DFT results

Q: What does PBE+D3 give for LiInO2 in I41/amd (-3.6% biaxial strain in the (001) plane)?
A: The frequency of the lowest Γ-point optical mode (negative values denote imaginary frequencies) is 91.64 cm-1.

Q: What does LDA give for Ga2AlP2Sb in I-4m2?
A: The frequency of the lowest Γ-point optical mode (negative values denote imaginary frequencies) is 64.78 cm-1.

Q: What does r2SCAN give for B20 ruthenium monosilicide (ε_biax = -0.75% in the (001) plane)?
A: The frequency of the lowest Γ-point optical mode (negative values denote imaginary frequencies) is 166.7 cm-1.

Task: estimate the PBEsol result for Mo₃Ag in Pm3̄n, no. 223.
Answer: frequency of the lowest Γ-point optical mode (negative values denote imaginary frequencies) 104.5 cm-1, total EPC strength λ 0.606 and electronic mean free path at T = 300 K 3.291 nm

Task: estimate the r2SCAN result for AuGa2 in Fm-3m.
Answer: frequency of the lowest Γ-point optical mode (negative values denote imaginary frequencies) 137.6 cm-1

Task: estimate the r2SCAN result for ordered Ta₀.₅Nb₀.₅C in P6̄m2, no. 187.
Answer: frequency of the lowest Γ-point optical mode (negative values denote imaginary frequencies) 98.33 cm-1

Task: estimate the LDA result for WC-type zirconium monosulfide.
Answer: frequency of the lowest Γ-point optical mode (negative values denote imaginary frequencies) 325.7 cm-1

Q: What does GFN1-xTB (tight binding) give for In3Ga2PAs4 in R3m?
A: The frequency of the lowest Γ-point optical mode (negative values denote imaginary frequencies) is 11.45 cm-1.

Task: estimate the PET-OMat-S (machine-learned potential) result for RbICl2 in R-3m.
Answer: frequency of the lowest Γ-point optical mode (negative values denote imaginary frequencies) 27.99 cm-1

Q: What does PET-OMat-S (machine-learned potential) give for TiMoSi in I4₁md, no. 109?
A: The frequency of the lowest Γ-point optical mode (negative values denote imaginary frequencies) is -148.4 cm-1.

Q: What does LDA give for hcp Hf in P63/mmc?
A: The frequency of the lowest Γ-point optical mode (negative values denote imaginary frequencies) is 74.73 cm-1.

Q: What does r2SCAN give for fluorite-type cobalt disilicide in Fm3̄m, no. 225 (+2% strain applied along the [110] axis)?
A: The frequency of the lowest Γ-point optical mode (negative values denote imaginary frequencies) is 319.0 cm-1, the total EPC strength λ is 0.398 and the electronic mean free path at T = 300 K is 10.64 nm.

Q: What does PBEsol give for indium monophosphide (InP) (ε_biax = +1% in the (111) plane)?
A: The frequency of the lowest Γ-point optical mode (negative values denote imaginary frequencies) is 288.7 cm-1, the lattice thermal conductivity at 300 K, averaged over x, y and z is 64.25 W m-1 K-1, the lattice thermal conductivity perpendicular to the c axis at 300 K is 64.02 W m-1 K-1, the phonon thermal conductivity along the c-axis at 300 K is 64.72 W m-1 K-1 and the average κL at 300 K (isotopically pure) is 64.89 W m-1 K-1.
Measurements on unstrained InP (F-43m) find a thermal conductivity of 67 W/(m K) (298 K). Measurements on unstrained InP (zincblende, F-43m) find a thermal conductivity of 70 W/(m K) (298 K).

Task: estimate the EAM (force field) result for MoFeCo₃Cu₃ in P4̄m2, no. 115.
Answer: frequency of the lowest Γ-point optical mode (negative values denote imaginary frequencies) 119.0 cm-1

Task: estimate the PET-OMAD-S (machine-learned potential) result for TiWIrCu in P4mm, no. 99.
Answer: frequency of the lowest Γ-point optical mode (negative values denote imaginary frequencies) 155.3 cm-1

Q: What does PBEsol give for zinc-blende CdTe in F-43m (+1.5% biaxial strain in the (001) plane)?
A: The frequency of the lowest Γ-point optical mode (negative values denote imaginary frequencies) is 137.7 cm-1, the lattice thermal conductivity at 300 K, averaged over x, y and z is 6.374 W m-1 K-1, the lattice thermal conductivity perpendicular to the c axis at 300 K is 6.418 W m-1 K-1, the phonon thermal conductivity along the c-axis at 300 K is 6.287 W m-1 K-1 and the average κL at 300 K (isotopically pure) is 6.516 W m-1 K-1.
In experiments on unstrained CdTe (F-43m), the thermal conductivity is 7.5 W/(m K) (300 K). In experiments on unstrained CdTe (zincblende, F-43m), the thermal conductivity is 0.06 W/(cm K).

Task: estimate the PBEsol result for TiTaCu₂ in P4/mmm, no. 123 (in the TiTaRu₂ lattice).
Answer: frequency of the lowest Γ-point optical mode (negative values denote imaginary frequencies) 110.6 cm-1

Q: What does PBEsol give for TaWCo₆ in P6̄m2, no. 187?
A: The frequency of the lowest Γ-point optical mode (negative values denote imaginary frequencies) is 109.4 cm-1, the phonon-limited in-plane resistivity ρab at 300 K is 17.86 micro-ohm cm, the ρc (phonon-limited, 300 K) is 11.03 micro-ohm cm, the total EPC strength λ is 0.212 and the electronic mean free path at T = 300 K is 8.415 nm.

Q: What does LDA give for TiCoBi in F4̄3m, no. 216?
A: The frequency of the lowest Γ-point optical mode (negative values denote imaginary frequencies) is 211.5 cm-1.

Task: estimate the LDA result for NiAs-type titanium monoarsenide.
Answer: frequency of the lowest Γ-point optical mode (negative values denote imaginary frequencies) 193.8 cm-1

Q: What does LDA give for potassium lanthanum sulfide (KLaS₂) in R3̄m, no. 166 (ε_biax = +1.5% in the (0001) plane)?
A: The frequency of the lowest Γ-point optical mode (negative values denote imaginary frequencies) is 101.9 cm-1.

Task: estimate the vdW-DF-cx result for alpha-copper(I) gallium oxide (pressure: 2.5 GPa).
Answer: frequency of the lowest Γ-point optical mode (negative values denote imaginary frequencies) 116.1 cm-1

Task: estimate the PET-OMat-S (machine-learned potential) result for antifluorite dilithium oxide (strained +0.75% in shear between [001] and [110]).
Answer: frequency of the lowest Γ-point optical mode (negative values denote imaginary frequencies) 432.4 cm-1, lattice thermal conductivity at 300 K, averaged over x, y and z 20.06 W m-1 K-1 and average κL at 300 K (isotopically pure) 20.73 W m-1 K-1

Task: estimate the PBEsol result for ordered Mg₀.₂₅Zn₀.₇₅S in I4̄2m, no. 121.
Answer: frequency of the lowest Γ-point optical mode (negative values denote imaginary frequencies) 91.43 cm-1, lattice thermal conductivity at 300 K, averaged over x, y and z 19.30 W m-1 K-1, lattice thermal conductivity perpendicular to the c axis at 300 K 18.97 W m-1 K-1, phonon thermal conductivity along the c-axis at 300 K 19.96 W m-1 K-1 and average κL at 300 K (isotopically pure) 20.21 W m-1 K-1

Q: What does MACE-MPA-0 (machine-learned potential) give for Pb₂HfSnO₆ in Pmm2, no. 25?
A: The frequency of the lowest Γ-point optical mode (negative values denote imaginary frequencies) is -62.02 cm-1.

Task: estimate the PBEsol result for RuCuAl4 in I422.
Answer: frequency of the lowest Γ-point optical mode (negative values denote imaginary frequencies) 149.3 cm-1

Q: What does PET-OMAD-S (machine-learned potential) give for Ti2TaNbN4 in R3m?
A: The frequency of the lowest Γ-point optical mode (negative values denote imaginary frequencies) is 109.8 cm-1.

Q: What does PBEsol give for TiTaWAl₅ in P4/mmm, no. 123?
A: The frequency of the lowest Γ-point optical mode (negative values denote imaginary frequencies) is 119.5 cm-1.

Q: What does PBEsol give for ordered Sc₀.₅In₀.₅N in P4/mmm, no. 123 (pressure: 3 GPa)?
A: The frequency of the lowest Γ-point optical mode (negative values denote imaginary frequencies) is 152.9 cm-1, the lattice thermal conductivity at 300 K, averaged over x, y and z is 19.25 W m-1 K-1, the lattice thermal conductivity perpendicular to the c axis at 300 K is 20.34 W m-1 K-1, the phonon thermal conductivity along the c-axis at 300 K is 17.08 W m-1 K-1 and the average κL at 300 K (isotopically pure) is 19.27 W m-1 K-1.

Q: What does r2SCAN give for RuIrCuPt in P4mm, no. 99?
A: The frequency of the lowest Γ-point optical mode (negative values denote imaginary frequencies) is 95.94 cm-1.

Q: What does PBEsol give for boron nitride (BN) in F4̄3m, no. 216 (ε_biax = -2% in the (110) plane)?
A: The frequency of the lowest Γ-point optical mode (negative values denote imaginary frequencies) is 1058 cm-1, the lattice thermal conductivity at 300 K, averaged over x, y and z is 1024 W m-1 K-1 and the average κL at 300 K (isotopically pure) is 2106 W m-1 K-1.
Experiment gives unstrained BN (zincblende, F-43m) a thermal conductivity of 760 W/(m K) (298 K).

Q: What does MACE-MPA-0+D3(BJ) (machine-learned potential) give for 1T-hafnium(IV) selenide in P3̄m1, no. 164 (ε_biax = -4.5% in the (0001) plane)?
A: The frequency of the lowest Γ-point optical mode (negative values denote imaginary frequencies) is 138.3 cm-1.